Sc2NiAl in P4/mmm by LAK => electronic DOS in a window of about ±0.2 eV centered on the Fermi energy 0.534 states/eV per atom, average vF 3.729 10⁵ m/s
Sn2Si2Ge in R3m, -2.4% uniaxial strain along [0001], other dimensions held by PBEsol => electronic DOS in a window of about ±0.2 eV centered on the Fermi energy 0.059 states/eV per atom, elastic strain energy 6.301 meV atom⁻¹, σ (uniaxial, tension positive) -3.263 GPa
Cs2Te in Pnma by r2SCAN+rVV10 => formation energy per atom -1.26 eV atom⁻¹ [observed: formation enthalpy = -363 kJ/mol (at 298.15 K, by solution calorimetry)]
Ca8PdIn2 in C2/m by r2SCAN => electron occupation of the 4d subshell per palladium atom 9.7, centre of gravity of the occupied Pd 4d states with respect to the Fermi energy -2.82 eV, electron occupation of the 5s subshell per indium atom 1.7, centre of gravity of the occupied In 5s states with respect to the Fermi energy -5.19 eV, electron occupation of the 5p subshell per indium atom 3.9, centre of gravity of the occupied In 5p states with respect to the Fermi energy -1.11 eV
Y2Pd2O5 in P42/m by r2SCAN => effective hole mass parallel to the ab plane 3.1 m_e, c-axis hole effective mass 3.6 m_e
Ti3RuIr2 in P4/mmm by r2SCAN => average interband dielectric loss factor ε″ over the 800–2500 nm band 29
Pb8Y6OF32 in R-3 by r2SCAN => me* 7.20 m_e
Y2MgSe4 in Fd-3m by HSE06 => computed direct band gap 2.17 eV, computed E_gap with SO coupling 2.02 eV, computed direct band gap with SOC 2.02 eV
Sr3Al2Ge2 in Immm by r2SCAN => EPC constant λ 0.29, proportion of the total e-ph coupling strength λ carried by the three lowest-lying branches 11 %, SC transition temperature (Tc) 0.00 K, anisotropic superconducting transition temperature 0.00 K, electronic specific heat coefficient γ including electron-phonon enhancement 5.7 mJ/(K² mol of formula units), Fermi-level density of states g(EF) summed over spin 0.27 per eV per atom
α-BaCu4S3 by r2SCAN => computed bandgap energy 0.94 eV
rruffite (Ca2Cu(AsO4)2·2H2O) by r2SCAN => elastic modulus c46 4.8 GPa
RuIn2 in P4/mmm, neutral In interstitial, 24-atom cell, In-rich by AM05 (remark: doubtful: it includes the strain energy of another functional's geometry) => formation enthalpy 1.45 eV
ZrPdAl in Imma by optB88-vdW (remark: doubtful: a missing or small moment may come from starting with too little spin, or none) => electronic DOS in a window of about ±0.4 eV centered on the Fermi energy 0.980 states/eV per atom
film of MoS2(0001) [P63/mmc] on LaAlO3(0001) [R-3c] by r2SCAN+rVV10 with HSE06 band edges => VBO (film − the substrate) 1.55 eV, CBO (film − the substrate) -2.25 eV
SrPdIn in Pnma, Pt substituting for Pd, 1 in 8 by SOGGA11 (remark: doubtful: it includes the strain energy of another functional's geometry) => substitution energy E_sub -0.31 eV
K2BeCl4 in P21/m by r2SCAN+rVV10 => valence-band separation Ev1 − Ev2 0.00 eV
zirconium pentatelluride (ZrTe5) in Cmcm by r2SCAN + SOC (remark: The undoped crystal's own electrons and holes change the coefficient by 10 μV/K or more up to 10¹⁹ per cm³ at 300 K, up to 10²⁰ at 600 K and up to 10²⁰ at 900 K, and the second set's often at heavier doping and lower temperature too. Those values, of which some even have their sign reversed, hang on the gap, and on giving electrons and holes the same relaxation time. r2SCAN usually makes a gap too narrow. HSE06 gives these bands a gap of 0.07 eV) => intrinsic Saa(300 K) -55 μV/K, intrinsic Saa(600 K) -25 μV/K, intrinsic Seebeck coefficient along the b axis at 600 K -215 μV/K, intrinsic Seebeck coefficient along the b axis at 900 K -197 μV/K
LiTl3Mn2Br9 in P-3m1 by r2SCAN+U+rVV10 => centre of gravity of the occupied Br 4p states with respect to the Fermi energy -2.02 eV
MoSi-terminated A15-structured Mo3Si(001)/Na(110) interface by r2SCAN+rVV10 => work of interfacial separation per unit area 1.61 J/m2, work of adhesion (lesser of the work of separation and twice the metal surface energy) 0.53 J/m2, equilibrium contact angle 0 degrees, equilibrium interface separation deq 2.51 Å
Zr3TiO8 in Ia-3 by HSE06 => high-frequency dielectric constant ε∞ 5.18, lowest optical phonon frequency at Γ -71 cm^-1, highest zone-centre vibrational frequency including the LO shift 771 cm^-1
Ac2SiCl2 in P-3m1 by r2SCAN+rVV10 => in-plane (ab) electron effective mass 0.34 m_e, conduction-band effective mass along c 0.57 m_e
magnesium indium oxide (MgIn2O4) in Cmce by vdW-DF2 => average volume per atom 13.7 A^3/atom
PdPtF6 in P21/c by r2SCAN => elastic modulus c44 4.7 GPa, elastic modulus c55 10.3 GPa, elastic modulus c66 56.4 GPa, elastic modulus c15 -3.0 GPa, elastic modulus c25 -2.7 GPa, elastic modulus c35 10.5 GPa
BaLaMg2Ru in P4/mmm by r2SCAN => electric field gradient (EFG) Vzz at barium nuclei -3.09 ×10²¹ V/m², EFG asymmetry parameter η at the Ba site 0.00, magnitude of CQ(Ba) 17.6 MHz, highest pure quadrupole resonance frequency of barium 8.81 MHz, electric field gradient (EFG) Vzz at lanthanum nuclei 17.0 ×10²¹ V/m², EFG asymmetry parameter η at the La site 0.00
LaCeCu2Sn2 in P-6m2 by r2SCAN => magnetic moment per atom 0.18 μB per atom
TlCu2SnCl8 in P-1 by HSE06 => computed bandgap energy 1.02 eV
InAl2As3 in Cc, substitutional Pb on the Al site (site 1 of 2), 1/12 substitution by PET-OMat-S (machine-learned potential) => substitution energy E_sub 1.64 eV
La4PtAgAu2 in R-3m by r2SCAN => DOS at the Fermi level 0.86 per eV per atom
Sr2Pd2ZnAl in Ibam by r2SCAN => DOS at the Fermi level 0.51 per eV per atom
4H-silver (10-11) in P63/mmc, outermost layer half a layer of Ag, subsurface Ag and Ag by r2SCAN => outward displacement of the outermost Ag atoms relative to the slab centre -0.14 Å
Pt3Ni2Au in P4/mmm, pressure: 5 GPa by EAM (force field) => average volume per atom 13.4 A^3/atom
GaCrTaO6 in P42nm by r2SCAN+U shifted to the HSE06 gap => computed onset–gap separation (E_onset − E_gap) 0.00 eV, E_onset (direct absorption, α = 10/μm) 2.33 eV, direct absorption coefficient at 589 nm 3.9 per μm, ideal solar cell efficiency η (thickness L = 0.5 μm, direct absorption) 26.3 %